## wurtzite ZnTe in P63mc, +3% biaxial strain in the (11-20) plane, other dimensions held
HSEsol results
calculated E_g^dir: 1.645 eV
experiment: ZnTe (P63mc): band gap 2.3 eV (nanostructure, micro-photoluminescence of single nanowires at room temperature)

## MgTe in R3̄m, -1% uniaxial strain parallel to [112̄0]
HSE06+D3(BJ) results
calculated E_g^dir: 3.002 eV
experiment: unstrained MgTe (F-43m): band gap 3.5 eV (quoted in the Experimental column of Table 1)

## PbAg₂GeO₄ in I222, P = 8 GPa
mTASK results
calculated E_g^dir: 1.950 eV

## KB₃S₅ in P1, +2.4% uniaxial strain parallel to [010]
evGW0@r2SCAN results
calculated E_g^dir: 4.734 eV

## C₂Cl₄N₃P in Cmcm, biaxially strained by +1.5% in the (010) plane, cell otherwise fixed
HSE06+D3 results
calculated E_g^dir: 4.995 eV
E_strain: 0.111 meV per atom
average in-plane stress (σ_xx + σ_yy)/2 (tensile > 0): 0.214 GPa

## KSnBr₃ in Cmcm
HISS results
calculated E_g^dir: 3.120 eV
hole eff. mass (directional harmonic avg.): 0.518 m0

## Li₂GaScO₄ in I4̄, with the lattice vectors of Li₂GaAlO₄
HSEsol results
calculated E_g^dir: 6.583 eV

## KAuH2S2 in Pm, on the lattice of RbAuH2S2
HSE06@PBE results
calculated E_g^dir: 2.277 eV

## Au₂S in Pn3̄m
hybrid DFT (HSE06) results
calculated E_g^dir: 3.009 eV

## SnTe in Pnma, [010], [001] shear strain component = +5.4%
r2SCAN+rVV10 results
calculated E_g^dir: 0.669 eV
experiment: unstrained SnTe (NaCl type, Fm-3m): band gap 0.18 eV (300 K)

## ilmenite ZnSnO₃
hybrid DFT (HSE06) results
calculated E_g^dir: 3.371 eV
median of the optical transition energies: 10.53 eV
experiment: band gap 3.7 eV (powder, optical absorption)

## CaHgI2 in R-3m, +1.5% biaxial strain in the (11-20) plane
r2SCAN0 results
calculated E_g^dir: 5.181 eV

## MgHfPb₂O₆ in F4̄3m
hybrid DFT (HSE06) results
calculated E_g^dir: 2.681 eV
median of the optical transition energies: 8.089 eV

## C6Br2N4S2 in P21/c, at 6 GPa
r2SCAN+SOC results
calculated E_g^dir: 1.118 eV

## Mg3HgZn4Se8 in P3m1
hybrid DFT (HSE06) results
calculated E_g^dir: 1.542 eV
hole eff. mass (directional harmonic avg.): 0.427 m0

## ZnScGaSe₃Te in P1
hybrid DFT (HSE06) results
calculated E_g^dir: 2.783 eV